ZrGe(110) deposited on InI(111) was studied in r2SCAN+rVV10 (remark: this method failed a lab check: work of separation), where its work of separation W_sep equals 1.04 J m-2. Within r2SCAN+rVV10, melt-quenched amorphous Ag19Ge20Te61 (remark: a learned potential made the glass) is found to have a harmonic lattice specific heat CV at 500 K of 0.219 J/(g K) and a harmonic lattice specific heat CV at 600 K of 0.220 J/(g K). Within r2SCAN+rVV10 with HSE06 band edges, bcc W(110) on top of Ca3WO6(001), coincidence cell 3 (remark: this method failed a lab check: a barrier's change between two metals on one substrate) is found to have an Ec − EF at the interface of 1.02 eV and an EF − Ev at the interface of 3.60 eV. Within r2SCAN+rVV10 shifted to the HSE06 gap, TlPaCl5 (C2/c) is found to have an absorption threshold for vertical transitions at α = 1 μm⁻¹ of 4.44 eV, a calculated offset of the absorption onset above the band gap of 1.17 eV, an absorption threshold for vertical transitions at α = 10 μm⁻¹ of 6.34 eV, an α_direct at λ = 589 nm of 0.00 per μm and an ideal solar conversion efficiency of a 0.5 micron thick PV cell without phonon-assisted absorption of 0.4 %. Y6Ag2S (P21/c) was studied in DFT-r2SCAN, where its D(EF) equals 0.80 per eV per atom. Within DFT-r2SCAN, YRh5 (P6/mmm) is found to have a second-order elastic constant C11 of 295 GPa, a second-order elastic constant C12 of 145 GPa, a second-order elastic constant C13 of 131 GPa, a second-order elastic constant C33 of 391 GPa and a second-order elastic constant C44 of 73.2 GPa. Within DFT-HSE06, Li3Au3HF5 (Cm) is found to have a volumetric mass density of 7.925 g/cm3, an average nearest-neighbor distance ⟨dNN⟩ of 1.885 Å, a lattice parameter along the a axis of 5.239 Å, a lattice constant b of 9.063 Å, a c of 6.479 Å and a ∠(a, c) of the conventional cell of 105.4 deg. Within r2SCAN+D3(BJ), wurtzite InSb (P63mc) is found to have a V/N of 35 Å³ per atom. Experimentally, InSb (F-43m) has a volume of 34.12 Å³/atom (diffraction). Within DFT-r2SCAN, SmNiSi2 (Cmcm) is found to have a superconducting gap parameter Δ without local 4f moments of 0.044 meV, a London penetration depth in the absence of 4f moments of 49 nm, a coherence length ξ neglecting 4f moments of 2100 nm, a phonon-enhanced Sommerfeld coefficient of 5.0 mJ/(K² mol of formula units), a spin-summed Fermi-level DOS of 0.38 per eV per atom and a free-carrier plasma frequency of 4.7 eV. Y3AgGeS7 (P63) was studied in DFT-r2SCAN, where its Ag-site Vzz equals 16.8 ×10²¹ V/m², its ηQ(Ag) equals 0.00, its Y-site Vzz equals -4.95 ×10²¹ V/m², its ηQ(Y) equals 0.35, its Ge-site Vzz equals -2.53 ×10²¹ V/m² and its ηQ(Ge) equals 0.00. Within DFT-HSE06, Ta2O5 (C2/m) (-2.4% uniaxial strain along [100]) is found to have a calculated band gap of 4.6 eV. When Ta2O5 (phase not stated) is measured, the band gap is 4.0 eV (n-type). Within r2SCAN+rVV10, Ba2La2Sb2O (I4/mmm) is found to have an intraband plasma frequency of 2.31 eV, a vF,rms of 3.17 ×10⁵ m/s, a product of resistivity and mean free path of 33.8 ×10⁻¹⁶ Ω m², a plasma frequency along the direction where it is lowest of 1.09 eV, an ωp,max of 2.72 eV and a ρλ product along the best axis of 25.1 ×10⁻¹⁶ Ω m². Within DFT-r2SCAN, La3Cu6Ga5 (Immm) is found to have a La 5d partial density of states at the Fermi level per eV per La atom of 1.04, a La 4f partial density of states at the Fermi level per eV per La atom of 0.097, a Cu 3d partial density of states at the Fermi level per eV per Cu atom of 0.15, a Ga 4s partial density of states at the Fermi level per eV per Ga atom of 0.057 and a Ga 4p partial density of states at the Fermi level per eV per Ga atom of 0.66. The (101) surface of Ca2Sb2S5 (P21/c) was studied in r2SCAN+rVV10 (remark: perhaps lowered by a distortion), where its specific surface energy equals 0.5 J m-2. TaCoNiGa (P42/mmc) was studied in DFT-HSE06 (remark: doubtful: it includes the strain energy of another functional's geometry), where its relative energy vs. F-43m ordering equals -229.8 meV atom⁻¹. MgCdZn2S4 (Amm2) was studied in r2SCAN+D3(BJ)-ATM, where its wavenumber of the lowest-lying optical phonon at the Brillouin zone centre (negative if imaginary) equals 54.08 1/cm, its average high-frequency dielectric constant equals 4.996 and its polarization-averaged long-wavelength refractive index equals 2.235.